Calculated properties

MgY₃N (space group Pm3̄m, No. 221)
functional: isotropic Eliashberg theory in PBEsol
isotropic Eliashberg Tc: 0.0 K

LaLuZn2 (space group Fm-3m)
functional: isotropic Eliashberg theory in PBEsol
isotropic Eliashberg Tc: 6.2 K

AlMoTi₂ (space group Fm3̄m, No. 225)
functional: isotropic Eliashberg theory in PBEsol
isotropic Eliashberg Tc: 0.5 K

Pb₂NbTi₃C₂ (space group P3m1, No. 156)
functional: isotropic Eliashberg theory in PBEsol
isotropic Eliashberg Tc: 2.6 K

PbLa₃H (space group Pm3̄m, No. 221)
functional: isotropic Eliashberg theory in PBEsol
isotropic Eliashberg Tc: 11.6 K

InOsSc₂ (space group Fm3̄m, No. 225)
functional: isotropic Eliashberg theory in PBEsol
isotropic Eliashberg Tc: 0.0 K

TlCu2Se2 (space group I4/mmm)
functional: isotropic Eliashberg theory in PBEsol
isotropic Eliashberg Tc: 0.0 K

LiScRhGe (space group F-43m)
functional: isotropic Eliashberg theory in PBEsol
isotropic Eliashberg Tc: 1.7 K

Pt₇Pd (space group Fm3̄m, No. 225)
functional: isotropic Eliashberg theory in PBEsol
isotropic Eliashberg Tc: 0.6 K

AuTi₆Sb (space group Pm3̄, No. 200)
functional: isotropic Eliashberg theory in PBEsol
isotropic Eliashberg Tc: 0.3 K

ThB₆ (space group Pm3̄m, No. 221)
functional: isotropic Eliashberg theory in PBEsol
isotropic Eliashberg Tc: 0.0 K
experimental value: superconducting temperature 0.74 K

SnSrP (space group P4/nmm, No. 129)
functional: isotropic Eliashberg theory in r²SCAN
isotropic Eliashberg Tc: 1.3 K
experimental value: superconducting temperature 2.3 K (by heat capacity, on a single crystal)

Rh₆LiB₄ (space group P6̄m2, No. 187)
functional: isotropic Eliashberg theory in PBEsol
isotropic Eliashberg Tc: 0.0 K

Nb₄Rb₂O₅F₂ (space group I4/mmm, No. 139)
functional: isotropic Eliashberg theory in PBEsol
isotropic Eliashberg Tc: 0.0 K

C16 Zr2Ni (space group I4/mcm)
functional: isotropic Eliashberg theory in PBEsol
isotropic Eliashberg Tc: 5.0 K
experimental value: superconducting temperature 1.52 K

Au5Cd (space group R32)
functional: isotropic Eliashberg theory in PBEsol
isotropic Eliashberg Tc: 0.0 K